{"compound": "Na2InBiI6", "space_group": "R3", "method": "r²SCAN+D3(BJ)", "volume per atom [Å³ per atom]": 40.6}
{"compound": "RaMn2As2", "space_group": "I4/mmm", "method": "r²SCAN+rVV10", "volume per atom [Å³ per atom]": 23.9}
{"compound": "tetragonal GaPSe4", "space_group": "I-4", "method": "r²SCAN+rVV10", "volume per atom [Å³ per atom]": 25.8}
{"compound": "omega-FeCu2Al7", "method": "r²SCAN", "volume per atom [Å³ per atom]": 14.4, "experiment": "volume = 14.92 Å³/atom (diffraction)"}
{"compound": "orthorhombic Hf3TaAu8", "space_group": "Immm", "method": "r²SCAN", "volume per atom [Å³ per atom]": 17.9}
{"compound": "rhombohedral Ni2Sc2Te5", "space_group": "R-3m", "method": "r²SCAN+rVV10", "volume per atom [Å³ per atom]": 22.7}
{"compound": "rhombohedral BaPd2Zn", "space_group": "R-3m", "method": "r²SCAN", "volume per atom [Å³ per atom]": 23.4}
{"compound": "orthorhombic InGaAl2N3P", "space_group": "Ima2", "method": "GGA-PBEsol", "volume per atom [Å³ per atom]": 13.9}
{"compound": "niccolite (nickel monoarsenide)", "method": "r²SCAN", "volume per atom [Å³ per atom]": 14.1, "experiment": "volume = 14.07 Å³/atom (diffraction)"}
{"compound": "orthorhombic Zn2ZrO4", "space_group": "Pmn2_1", "method": "r²SCAN", "volume per atom [Å³ per atom]": 12.2}
{"compound": "tetragonal Tl2CdGeO4", "space_group": "I-4", "method": "MACE-MPA-0 (machine-learned potential)", "volume per atom [Å³ per atom]": 18.6}
{"compound": "orthorhombic Ca3CuZn2", "space_group": "Pnma", "method": "r²SCAN", "volume per atom [Å³ per atom]": 25.7}
{"compound": "hexagonal Zn3Ru", "space_group": "P6_3/mmc", "method": "MACE-MPA-0 (machine-learned potential)", "volume per atom [Å³ per atom]": 13.8, "experiment": "Zn3Ru (I4/mmm): volume = 13.80 Å³/atom (293 K, diffraction)"}
{"compound": "monoclinic Ca2LaTaO6", "space_group": "Pc", "method": "r²SCAN", "volume per atom [Å³ per atom]": 13.6}
{"compound": "orthorhombic Co3Cu2Ge", "space_group": "Cmmm", "method": "GGA-PBEsol", "volume per atom [Å³ per atom]": 11.1}
{"compound": "tetragonal Zr2Fe2GeSb", "space_group": "I-42d", "method": "GGA-PBEsol", "volume per atom [Å³ per atom]": 17.9}
{"compound": "rhombohedral ordered SnS0.25Se0.5Te0.25", "space_group": "R3m", "method": "GGA-PBEsol", "volume per atom [Å³ per atom]": 26.7}
{"compound": "Ga0.75B0.25N", "space_group": "P6_3mc", "system": "random-alloy phase", "method": "r²SCAN", "volume per atom [Å³ per atom]": 9.9}
{"compound": "rhombohedral Al6Sn5", "space_group": "R-3c", "method": "MACE-MPA-0 (machine-learned potential)", "volume per atom [Å³ per atom]": 25.8}
{"compound": "tetragonal CaZrIr2", "space_group": "P4/mmm", "system": "(001) biaxial strain, ε = -1.5%", "method": "MACE-MPA-0 (machine-learned potential)", "volume per atom [Å³ per atom]": 19.1}
{"compound": "rhombohedral RbOsBr6", "space_group": "R-3m", "method": "r²SCAN+rVV10", "volume per atom [Å³ per atom]": 31.5}
{"compound": "tetragonal BaAu2GaSi", "space_group": "P4/nmm", "method": "r²SCAN", "volume per atom [Å³ per atom]": 21.9}
{"compound": "MnP-type vanadium(II) sulfide", "system": "(010) biaxial strain, ε = -1.6%", "method": "r²SCAN", "volume per atom [Å³ per atom]": 13.3, "experiment": "unstrained VS (Pnma): volume = 14.11 Å³/atom (diffraction)"}
{"compound": "trigonal La9Co2In3", "space_group": "P-3m1", "method": "r²SCAN", "volume per atom [Å³ per atom]": 31.2}
{"compound": "rhombohedral ordered Sc0.5In0.25Al0.25N", "space_group": "R-3m", "system": "(0001) biaxial strain, ε = -1.5%", "method": "rMS-RPBEl", "volume per atom [Å³ per atom]": 10.9}
{"compound": "monoclinic ordered Mg0.25Zn0.75S0.5Se0.5", "space_group": "Pm", "method": "DFT-LDA", "volume per atom [Å³ per atom]": 21.1}
{"compound": "tetragonal CaZn2Ge2", "space_group": "I4/mmm", "method": "r²SCAN", "volume per atom [Å³ per atom]": 19.2, "experiment": "volume = 19.23 Å³/atom (diffraction)"}
{"compound": "Cs2TlZrOF5", "space_group": "I4mm", "method": "r²SCAN", "volume per atom [Å³ per atom]": 21.4}
{"compound": "trigonal Hf3S5Te", "space_group": "P3m1", "method": "rev-vdW-DF2", "volume per atom [Å³ per atom]": 23.1}
{"compound": "rhombohedral graphite (C)", "space_group": "R-3m", "method": "GFN1-xTB (tight binding)", "volume per atom [Å³ per atom]": 8.6, "experiment": "volume = 8.74 Å³/atom (diffraction)"}
{"compound": "orthorhombic Pb6S2SeTe3", "space_group": "Pmmm", "method": "r²SCAN", "volume per atom [Å³ per atom]": 31.5}
{"compound": "trigonal In5GaSb6", "space_group": "P3m1", "system": "pressurized to 2 GPa", "method": "r²SCAN", "volume per atom [Å³ per atom]": 32.8}